Simulation summary

When TiS2 (R-3m) is calculated with r2SCAN+rVV10, the volume is 19.3 Å³/atom. In experiments on TiS2 (C2/m), the volume is 39.12 Å³/atom (diffraction).

We ran HSE06 on HfW2O8 (C2/c) and found that its volume is 16.6 Å³/atom.

When HoZn2 (Imma) is calculated with r2SCAN, the volume is 19.3 Å³/atom. In the lab, it shows a volume of 19.97 Å³/atom (diffraction).

We ran r2SCAN on Be2Si2PBi3 (C2) and found that its volume is 24.1 Å³/atom.

When BaMg3 (Pmmm) is calculated with MS-PBEl, the volume is 31.7 Å³/atom.

When Sc2S (P6_3mc) is calculated with PBEsol, the volume is 19.9 Å³/atom.

We ran SevenNet-0 (machine-learned potential) on Cr5Rh (P4/mmm) and found that its volume is 12.4 Å³/atom.

We ran r2SCAN+D3(BJ) on C7H5Br2NO2 (P-1) (+2% uniaxial strain along [010]) and found that its volume is 12.2 Å³/atom. Experiment gives unstrained C7H5Br2NO2 (P-1) a volume of 12.35 Å³/atom (293 K, diffraction).